formula  space group  system  measured  method  remark  result
YScRh2  P4/mmm  -  -  r²SCAN  -  bulk modulus B 131 GPa
TaRuAs  No. 216  point defect V_As  -  DD-RSH-CAM  -  transition level ε(3-/2-) measured from the VBM 1.04 eV; transition level ε(3-/2-) measured down from the CBM 0.07 eV
La3AsPO  P21/m  -  -  r2SCAN+rVV10  -  magnetic moment per atom 0.03 Bohr magnetons per atom
ScZr2N2  No. 71  -  -  phonons alone in PBEsol, at 300 K  -  electron λ_mfp(300 K) 5.0 nm
Ga6Sn  P4/nbm  -  -  r²SCAN  -  resistivity–mean free path product along the worst axis 12.6 ×10⁻¹⁶ Ω m²
Ca3Ge3Mo2O12  No. 230  -  -  r2SCAN+U  -  Vzz(O) 9.55 ×10²¹ V/m²; asymmetry parameter of the electric field gradient at O 0.41; absolute value of the nuclear quadrupole coupling constant of oxygen 5.91 MHz; highest nuclear quadrupole resonance frequency of oxygen 1.72 MHz
EuZrAs2  R-3m  -  -  r²SCAN  -  partial DOS of Eu 5d states at EF per eV and Eu atom 0.098; partial DOS of Eu 4f states at EF per eV and Eu atom 1.20; partial DOS of Zr 4d states at EF per eV and Zr atom 0.24; partial DOS of As 4s states at EF per eV and As atom 0.001; partial DOS of As 4p states at EF per eV and As atom 0.11
MgGaP  No. 129  -  -  HSE  -  lowest Γ-point phonon frequency excluding acoustic modes (imaginary reported as negative) 66.48 1/cm
ordered GaSe0.5S0.5  No. 164  -  GaSe0.5S0.5 (alloy, layered hexagonal, P63/mmc): highest zone-centre phonon = 340 cm⁻¹ (Raman spectroscopy)  r2SCAN+rVV10  without LO-TO splitting  highest optical phonon frequency at Γ 343 1/cm
hexagonal iron germanide  No. 191  600 K  -  r²SCAN  -  median free path ℓ of the phonons that carry heat 6.8 nm; thermal-conductivity-weighted median phonon group velocity 2.7 km/s; median τph (heat carriers) 2.6 ps
zinc-blende AlAs  F-43m  vacancy of As next to interstitial H  -  HSE  -  metastable transition level ε(+/2+) measured from the VBM 1.09 eV; metastable transition level ε(+/2+) measured down from the CBM 1.00 eV; metastable transition level ε(0/+) measured from the VBM 0.67 eV; metastable transition level ε(0/+) measured down from the CBM 1.42 eV
Na2V3O7  No. 147  -  -  r2SCAN+U  -  energy above the hull (EAH) 13 meV atom⁻¹; mass per unit volume 3.18 g/cm3
RhF3  R-3c  electrons  -  r2SCAN + spin-orbit coupling  The undoped crystal's own electrons and holes change the coefficient by 10 μV/K or more up to 10¹⁸ per cm³ at 900 K, and the second set's often at heavier doping and lower temperature too. Those values hang on the gap, and on giving electrons and holes the same relaxation time. r2SCAN usually makes a gap too narrow. HSE06 gives these bands a gap of 3.12 eV  (PF/τ)_max (300 K) 34 ×10¹⁰ W/(m K² s); (PF/τ)_max (600 K) 58 ×10¹⁰ W/(m K² s); (PF/τ)_max (900 K) 69 ×10¹⁰ W/(m K² s)
VFe2Pt2  C2/m  (110) surface, 9.5 Å film  -  PBEsol+DMFT  -  maximum PM-phase persistent d-shell moment 2.554 μB; maximum instantaneous local moment of a d shell 2.780 μB
KCrS2O8  No. 147  point defect N_O (4-fold site), substitution level 1/24  -  r²SCAN  -  largest single-site spin moment (m_max) 2.526 μB
ordered In0.5Ga0.5N  No. 164  same cell size and shape as InAlN2  In0.5Ga0.5N (alloy, wurtzite, P63mc): band gap = 1.75 eV (film, 295 K, optical absorption)  HSE  -  calculated direct band gap 2.064 eV; direction-averaged hole mass mh (harmonic mean) 0.579 m_0
Cs2RbLaF6  No. 225  -  -  BLYP  -  lowest Γ-point phonon frequency excluding acoustic modes (imaginary reported as negative) -92.72 1/cm
In2MoO5  Cc  -  -  r2SCAN+U  -  mass per unit volume 6.59 g/cm3; formation energy with respect to competing phases 92 meV atom⁻¹
Fe3GaAl2  No. 123  -2.4% equibiaxial strain in (001)  -  GGA-PBEsol  without LO-TO splitting  highest optical phonon frequency at Γ 359 1/cm
SrNiRhGe2  No. 129  -  -  r²SCAN  -  calculated band-gap energy 0.00 eV
Pr3Si2O8Cl  No. 15  -  -  r²SCAN  -  Pr 5d orbital occupancy per atom 1.1; Pr 5d-band center vs. VBM (occupied states) -2.39 eV; Si 3p orbital occupancy per atom 0.8; Si 3p-band center vs. VBM (occupied states) -3.53 eV; O 2p orbital occupancy per atom 5.0; O 2p-band center vs. VBM (occupied states) -1.92 eV
Sr4GeSe5  No. 79  -  -  r2SCAN+rVV10  -  elastic constant C11 100 GPa; elastic constant C12 22.7 GPa; elastic constant C13 14.1 GPa; elastic constant C33 104 GPa; elastic constant C44 11.4 GPa; elastic constant C66 27.4 GPa
BaGa2Se4  No. 66  -  -  r2SCAN+rVV10 and r2SCAN  -  Fröhlich coupling constant α for electrons 1.07; Eb (electron polaron) 26 meV; polaron effective mass m*p (electron) 0.44 m_0; hole–LO-phonon Fröhlich coupling αh 1.84; hole polaron stabilization energy 44 meV; polaron mass for holes 1.2 m_0
Nb3VSe10  No. 1  -  -  PET-OMat-S (machine-learned potential)  -  bulk modulus B 47 GPa